Computed values

| formula | symmetry | case | method | atomic volume [Å³ per atom] | experimental value |
|---|---|---|---|---|---|
| TlHS4 | P-1 | - | r2SCAN+rVV10 | 24.0 | - |
| SrMgCuSi2 | I-4m2 | - | DFT-PBEsol | 19.1 | - |
| thallium manganese chloride (TlMnCl3) | Pnma | - | r2SCAN+U | 25.3 | - |
| V14MoRu | P4/mmm | - | DFT-r2SCAN | 13.4 | - |
| In2Au2Sn3 | I4/mmm | - | PET-OMat-S (machine-learned potential) | 24.7 | - |
| Rb2Ac2HfS6 | C2/m | - | r2SCAN+rVV10 | 31.9 | - |
| LaZn2In2 | I4/mmm | - | DFT-r2SCAN | 22.5 | - |
| HoVB4 | Pbam | - | DFT-r2SCAN | 9.9 | - |
| Sc5Sn2Si2 | Cmce | - | DFT-r2SCAN | 21.4 | - |
| Sc2ZrNiCu2Ga3 | Cm | - | DFT-r2SCAN | 15.9 | - |
| NaZr2BiTe2 | R-3m | at 3 GPa | DFT (LDA) | 25.3 | - |
| La4MgAl2 | R-3m | - | DFT-r2SCAN | 31.0 | - |
| Ti2C | Fd-3m | - | PET-OMAD-S (machine-learned potential) | 13.0 | - |
| KYC8O8 | P4/mcc | - | DFT-r2SCAN | 12.3 | volume 12.43 Å³/atom (diffraction) |
| AlBP2 | P3m1 | under uniaxial strain of +1.5% in the [1-100] direction | MS1 | 16.2 | - |
| Pt7Ni2 | P-31m | at 7.5 GPa | BEEF-vdW | 14.6 | - |